DFT results

[Tersoff (force field)] monoclinic GeSi₃ (No. 10), -0.5% biaxial strain in the (010) plane (remark: without LO-TO splitting): highest phonon wavenumber at q = 0 (without LO–TO splitting) = 535 cm-1; vs expt.: Si0.75Ge0.25 (diamond-type random alloy, Fd-3m): highest zone-centre phonon = 502 cm⁻¹ (film, 300 K, Raman scattering)
[PBEsol] rhombohedral LiIrSe₂ (No. 166), -3% biaxial strain in the (11-20) plane (remark: without LO-TO splitting): highest phonon wavenumber at q = 0 (without LO–TO splitting) = 249 cm-1